Computed values

Within r²SCAN, BaSr$_{5}$In$_{6}$ (space group Cmmm, #65) is found to have a volume of 34.3 Å³/atom. Within r²SCAN, ScTaMn3Co (space group P213) is found to have a volume of 15.0 Å³/atom. Mn5Co6Si (space group Immm) was studied in r²SCAN, where its volume equals 11.3 Å³/atom. Within r²SCAN, NiCuIn4 (space group I422) is found to have a volume of 18.8 Å³/atom. Within r²SCAN, RbNaPdF6 (space group P312) is found to have a volume of 18.1 Å³/atom. Within PBEsol, LaYIr$_{2}$Zn (space group Pmmn, #59) (6 GPa) is found to have a volume of 19.5 Å³/atom. CsNbCl$_{6}$ (caesium hexachloroniobate(V)) (space group R-3m, #166) was studied in SCAN+rVV10, where its volume equals 30.7 Å³/atom. Ba$_{3}$AgSbO$_{6}$ (space group R-3c, #167) was studied in r²SCAN, where its volume equals 16.8 Å³/atom. Within SevenNet-0 (machine-learned potential), Pb$_{3}$MgSe$_{2}$Te$_{2}$ (space group R3m, #160) (biaxially strained by -1% in the (10-10) plane) is found to have a volume of 29.9 Å³/atom. C$_{6}$H$_{9}$NO$_{5}$S (space group P2$_{1}$, #4) was studied in r2SCAN+rVV10, where its volume equals 9.0 Å³/atom. In experiments on it, the volume is 9.53 Å³/atom (293 K, diffraction). SnSi$_{8}$C (space group R3m, #160) was studied in PET-OMat-S (machine-learned potential), where its volume equals 19.6 Å³/atom. Within MACE-MPA-0 (machine-learned potential), MnPt$_{7}$ (space group Fm-3m, #225) (remark: not the ground state) is found to have a volume of 15.5 Å³/atom.